{"formula": "NiMoO₄·H₂O", "sg": "C2/c", "xc": "HSE06", "maximum absolute site-projected moment within Ni spheres [Bohr magnetons]": 1.71}
{"formula": "chalcopyrite InGaP₂", "sg": "I4̄2d", "case": "O_{P}", "xc": "HSE06", "remark": "further charges may be stable", "transition level (+/-) above Ev [eV]": 1.20, "transition level (+/-) below Ec [eV]": 0.77}
{"formula": "mitrofanovite Pt₃Te₄", "sg": "R3̄m", "xc": "r2SCAN+D4", "volume per atom [A^3/atom]": 24, "experiment": "volume = 23.21 Å³/atom (diffraction)"}
{"formula": "intermetallic Mg₃Au₄Al₄", "sg": "Immm", "xc": "r2SCAN", "unscreened plasma frequency [eV]": 5.72, "RMS Fermi velocity [×10⁵ m/s]": 8.63, "ρλ [×10⁻¹⁶ Ω m²]": 13.7, "minimum plasma energy ħω_p [eV]": 5.23, "maximum plasma frequency [eV]": 6.03, "resistivity–mean free path product along the best axis [×10⁻¹⁶ Ω m²]": 12.9}
{"formula": "I4/mmm molybdenum disilicide (001) on Pnma strontium yttrium oxide (001)", "xc": "r2SCAN+rVV10", "minimum interfacial distance [Å]": 1.66, "interface dipole Δ [eV]": 1.80}
{"formula": "Ba2ZnSi2O7", "sg": "C2/c", "case": "O vacancy, site 8f at 0.2 0.16 0.76, in the growth that favours it most", "xc": "r2SCAN with HSE06 band edges", "remark": "further charges may be stable", "energy of formation for net charge 0 with the electron chemical potential at the VBM [eV]": 1.83}
{"formula": "WMoSe₃S", "sg": "P6̄m2", "case": "absolute temperature 600 K", "xc": "r2SCAN+rVV10", "median group speed of heat-carrying modes in the direction of best heat conduction [km s⁻¹]": 2.4, "median lifetime of heat-carrying phonons along the direction of highest thermal conductivity [ps]": 25}
{"formula": "MnFe2AuN", "sg": "P4/mmm", "case": "(001) surface, ending in MnAu over Fe2N and, on the other side, ending in Fe2N over MnAu", "xc": "r2SCAN", "avg. surface energy γs [J m⁻²]": 1.49, "directionally averaged mean tensile surface stress f [N/m]": 1.5}